DFT (r2SCAN) predicts that Y2Ti2O7 (C2/m) has an average electron effective mass of 8.10 m0.
r2SCAN + SOC predicts that holes in RuSbP (Pmn2₁, no. 31) (remark: The undoped crystal's own electrons and holes change the coefficient by 10 μV/K or more up to 10¹⁸ per cm³ at 300 K, up to 10²⁰ at 600 K and up to 10²⁰ at 900 K, and the second set's often at heavier doping and lower temperature too. Those values hang on the gap, and on giving electrons and holes the same relaxation time. r2SCAN usually makes a gap too narrow. HSE06 gives these bands a gap of 0.61 eV) has a thermopower at 600 K for a doping level of 1e+18 cm⁻³ of 6 μV K⁻¹, a thermopower at 600 K for a doping level of 1e+19 cm⁻³ of 122 μV K⁻¹, a thermopower at 600 K for a doping level of 1e+20 cm⁻³ of 241 μV K⁻¹ and a thermopower at 600 K for a doping level of 1e+21 cm⁻³ of 124 μV K⁻¹.
r2SCAN + SOC gives electrons in barium strontium palladium oxide BaSrPdO₃ (C2/m, no. 12) (remark: The undoped crystal's own electrons and holes change the coefficient by 10 μV/K or more up to 10¹⁹ per cm³ at 600 K and up to 10¹⁹ at 900 K, and the second set's often at heavier doping and lower temperature too. Those values hang on the gap, and on giving electrons and holes the same relaxation time. r2SCAN usually makes a gap too narrow. HSE06 gives these bands a gap of 2.01 eV) a thermopower at 600 K for a doping level of 1e+18 cm⁻³ of -446 μV K⁻¹, a thermopower at 600 K for a doping level of 1e+19 cm⁻³ of -459 μV K⁻¹, a thermopower at 600 K for a doping level of 1e+20 cm⁻³ of -272 μV K⁻¹ and a thermopower at 600 K for a doping level of 1e+21 cm⁻³ of -86 μV K⁻¹.
DFT (r2SCAN) gives the rubidium zinc fluoride Rb₂ZnF₆ (Fm-3m, no. 225) a hull distance of 10 meV/atom, a cohesive energy (E_coh) of 3.17 eV atom⁻¹ and a mass density of 3.83 g/cm^3.
DFT (r2SCAN) gives the Mn-Pt-Cu compound MnPt₂Cu₆ (C2/m, no. 12) an elastic tensor component C44 of 91.2 GPa, an elastic tensor component C55 of 80.3 GPa, an elastic tensor component C66 of 98.1 GPa, an elastic tensor component C15 of 3.7 GPa, an elastic tensor component C25 of 0.2 GPa and an elastic tensor component C35 of -1.2 GPa.
hybrid DFT (HSE06) predicts that the barium zirconium nitride BaZrN₂ (P4/nmm, no. 129) has a theoretical min. direct gap of 2.10 eV, a mass density of 5.88 g/cm^3 and an energy relative to competing phases of -135 meV/atom. When it is measured, the smallest direct gap is 1.99 eV (298 K, diffuse reflectance).
DFT (r2SCAN) gives PuOF (P4/nmm, no. 129) an average volume per atom of 15.1 Å3/atom.
r2SCAN+rVV10 gives the potassium thallium lead chloride K₂Tl₂PbCl₆ (C2/m, no. 12) an n-type DOS effective mass of 0.81 m0, a conduction-band effective DOS at room temperature of 1.8e+19 cm⁻³, a CB1–CB2 separation of 0.67 eV, an effective mass of holes of 1.8 m0, a hole DOS effective mass of 5.2 m0 and a N_V (300 K) of 2.9e+20 cm⁻³.
DFT (r2SCAN) gives the strontium tantalum oxide Sr₂Ta₅O₉ (P4/mmm, no. 123) an ε_1 at 633 nm of 0.77 and an optical dielectric constant (imaginary part, 633 nm) of 7.2.
r2SCAN+rVV10 shifted to the HSE06 gap gives the sodium thallium lead chloride NaTlPb₂Cl₆ (R3, no. 146) a static index of refraction (electronic only) of 1.96, an electronic dielectric constant of 3.82, a n at 589 nm of 2.02, a Δn(λ → ∞) of 0.029, a refractive-index anisotropy at 589 nm of 0.031 and an Abbe number V_d of 19.
DFT (r2SCAN) gives Heusler Pd2TiSn (Fm-3m) an average volume per atom of 16.6 Å3/atom.
r2SCAN+rVV10 predicts that 1L ZrS₂ on a Ru(10-10) electrode (remark: the sheet didn't stay whole) has a work of separation without relaxation of 2.479 J m-2, an interlayer spacing at the contact of 1.605 angstrom, a contact work function of 4.840 eV and a vacuum-level shift ΔE_vac upon sheet adsorption of 0.493 eV.